Simulation summary

Al2Cu3AgPt2 in No. 160 by SG4 => volume 13.5 Å³/atom
HoSbTe3 in No. 160 by r2SCAN+rVV10 => volume 33.1 Å³/atom
AlAgGeO4 in No. 82 by r2SCAN+rVV10 => density 4.61 g/cm³, energy above competing phases 99 meV/atom, cohesive energy 5.18 eV/atom
La2OSe2 in Pnma by r2SCAN+rVV10 => isochoric specific heat at 298 K 0.258 J/(g K)
Na2SiH6 in No. 225 by r2SCAN meta-GGA => field gradient Vzz (Na) 0.00 ×10²¹ V/m², field gradient Vzz (Si) 0.00 ×10²¹ V/m², field gradient Vzz (H) 0.77 ×10²¹ V/m², field gradient's asymmetry (H) 0.00, quadrupole coupling size (H) 0.054 MHz, highest NQR line (H) 0.040 MHz
BaZnC2N4 in No. 61 by r2SCAN meta-GGA => energy above hull 0.0 meV/atom, cohesive energy 5.32 eV/atom, density 3.84 g/cm³
LaGaO3/LaAl0.25Sc0.75O3, strained to LaGaO3 (001) by a dielectric-dependent hybrid with spin–orbit coupling => hole barrier from the first layer into the second -0.177 eV, calculated first layer's gap 5.822 eV, calculated second layer's gap 6.283 eV
Cu3N in No. 221, Si-for-N substitution (Si_N) by r2SCAN with HSE06 band edges => transition level above valence band (+1/0) 0.85 eV, transition level below conduction band (+1/0) 0.02 eV
Pt2PdMgB in No. 123 by r2SCAN meta-GGA => nearest neighbours (Pt–B) 2.07 Å, nearest neighbours (Pd–B) 2.13 Å, nearest neighbours (Mg–Pd) 2.92 Å
TiSbCO5 in P21/c by r2SCAN+U+rVV10 => calculated band gap 2.63 eV
double perovskite BiLuBa2O6 by HSE06 hybrid DFT => calculated band gap 3.43 eV
Ca2CuUS5 in Cmc21 by r2SCAN meta-GGA => band centre from the valence band top (filled shells, S 3p) -2.71 eV
Sc0.233Ca0.767S in Fm-3m, random alloy by r2SCAN meta-GGA => mixing energy 44.5 meV/atom, interaction parameter 0.498 eV per shared site, density 2.82 g/cm³, volume above Vegard's law -0.9 %
CuPdNb2 in No. 123 by r2SCAN meta-GGA => states at the Fermi level 0.65 per eV per atom
InAu4Ag in No. 12 by r2SCAN meta-GGA => calculated band gap 0.00 eV
Ga2HgSe2 in No. 166, electrons in the conduction band by r2SCAN with spin–orbit coupling => highest power factor over relaxation time (with a coefficient of at least 100 microvolt per K, 300 K) 11 ×10¹⁰ W/(m K² s), highest power factor over relaxation time (with a coefficient of at least 100 microvolt per K, 600 K) 36 ×10¹⁰ W/(m K² s)
Au8AgPd2 in No. 12 by r2SCAN meta-GGA => nearest neighbours (Pd–Au) 2.83 Å, nearest neighbours (Ag–Au) 2.88 Å
FeMo5V6 in No. 71 by r2SCAN meta-GGA => calculated band gap 0.00 eV
RuLiO3 in No. 161 by HSE06 hybrid DFT => calculated least direct gap 1.88 eV, density 5.42 g/cm³, energy above competing phases 35 meV/atom
C49-TiSi2/InAs(110) by r2SCAN with HSE06 band edges (remark: this method failed a lab check: a barrier's change between two contacts on one III–V crystal; this method failed a lab check: a barrier's change between two nitrides or other such compounds on Si or Ge) => electron barrier -0.381 eV, hole barrier 0.630 eV
ScBe3Zn3Mg6LiS14 in No. 6, ion: Mn2+, site: Zn by a hybrid's calculation of manganese's light (HSE06 ΔSCF on r2SCAN+U's structure, scaled to measurement) => energy of Mn²⁺'s emission 2.03 eV
Sc3YCe2P6 in No. 12 by r2SCAN meta-GGA => volume 21.6 Å³/atom
NaAu3VTe4 in P-43m by DFT (PBEsol) => density of states within about 0.2 eV of the Fermi level 0.420 states/eV per atom, spin polarisation near the Fermi level 99.84 %, largest spin moment on one atom 1.234 μB
PdTi2C(10-10) in No. 194, top layer Pd (out of Ti2Pd), then 2 Ti (out of Ti2Pd) and 2 C by r2SCAN meta-GGA => work function 4.17 eV